α-Ga: theory against experiment

Volume. Calculations give 18.54 Å³/atom with LDA, 19.08 Å³/atom with PET-OMAD-S (machine-learned potential), 20.36 Å³/atom with SevenNet-l3i5 (machine-learned potential), 20.53 Å³/atom with PBE, 20.12 Å³/atom with RPBE+D3, 19.19 Å³/atom with r2SCAN, 19.39 Å³/atom with PBEsol, 19.18 Å³/atom with PET-MAD-S 1.6 (machine-learned potential), 21.09 Å³/atom with revPBE, 19.37 Å³/atom with revPBE+D3(BJ), 20.25 Å³/atom with MACE-MPA-0 (machine-learned potential), 18.86 Å³/atom with r2SCAN+rVV10, 20.3 Å³/atom with optB88-vdW and 19.58 Å³/atom with WC. Measurements give 19.59 Å³/atom (diffraction) and 19.47 Å³/atom (diffraction).

Density. Calculations give 5.639 g/cm³ with PBE, 6.12 g/cm³ with r2SCAN+rVV10, 5.97 g/cm³ with PBEsol and 6.03 g/cm³ with r2SCAN. In the lab it is 5.91 g/cm³ (face-centred orthorhombic, 293 K), 5.907 g/cm³ (orthorhombic, 293 K), 5.904 g/cm³ (near STP) and 5.9037 g/cm³ (302.9 K, solid at the melting point).

Cohesive energy. Calculations give 2.84 eV/atom with r2SCAN and 3.03 eV/atom with r2SCAN+rVV10. Measurements give 2.78 eV per atom (0 K), 277 kJ/mol, or 2.87 eV per atom (heat of sublimation), 2.82 eV per atom (heat of atomization) and 272 kJ/mol, or 2.819 eV per atom (heat of sublimation).

Thermal expansion at 300 K. Calculations give 18.4 10⁻⁶/K with r2SCAN, 18.99 10⁻⁶/K with PBEsol and 20.82 10⁻⁶/K with PET-OMAD-S (machine-learned potential). In the lab it is 18.4 10⁻⁶/K (orthorhombic, 294 K), 18.3 10⁻⁶/K (solid, below melting point), 18 10⁻⁶/K (A11) and 18.1 10⁻⁶/K (orthorhombic, 298 K).

Shear modulus. Calculations give 26.24 GPa with PET-OMAD-S (machine-learned potential) and 41.9 GPa with r2SCAN. In the lab it is 37.4 GPa.

Grüneisen parameter at 300 K. Calculations give 1.64 with r2SCAN, 1.692 with PET-OMAD-S (machine-learned potential) and 1.654 with PBEsol. In the lab it is 2, 1.5 (orthorhombic, 293 K, approximate) and 1.45 (orthorhombic, 293 K).

Bulk modulus. Calculations give 63.9 GPa with r2SCAN, 56.81 GPa with PET-OMAD-S (machine-learned potential), 60.69 GPa with PBEsol and 49.35 GPa with PBE. In the lab it is 56.9 GPa (α), 58 GPa (isothermal), 61.3 GPa and 58.8 GPa.

Heat capacity at 300 K. Calculations give 24.84 J/(K mol Ga) with PBEsol, 24.84 J/(K mol Ga) with PET-OMAD-S (machine-learned potential) and 24.8 J/(K mol Ga) with r2SCAN. In the lab it is 26.3 J/(mol K) (heat capacity, orthorhombic) and 26.6 J/(mol K) (heat capacity, 298 K).

Highest zone-center phonon (calculated without LO-TO splitting). Calculations give 236.6 cm⁻¹ with PET-OMAD-S (machine-learned potential), 216.7 cm⁻¹ with RPBE, 221.9 cm⁻¹ with PBE, 245.8 cm⁻¹ with PET-MAD-S 1.6 (machine-learned potential), 181.7 cm⁻¹ with SevenNet-l3i5 (machine-learned potential), 221.1 cm⁻¹ with PET-OMat-S (machine-learned potential), 196.9 cm⁻¹ with MACE-MPA-0 (machine-learned potential), 244 cm⁻¹ with LDA, 241.1 cm⁻¹ with r2SCAN, 214 cm⁻¹ with optB88-vdW and 236.6 cm⁻¹ with PBEsol. Measurements give 246 cm⁻¹ (Raman scattering).

Mean speed of sound. Calculations give 2.92 km/s with r2SCAN. Experiment gives 2.965 km/s (single crystal, 4.2 K).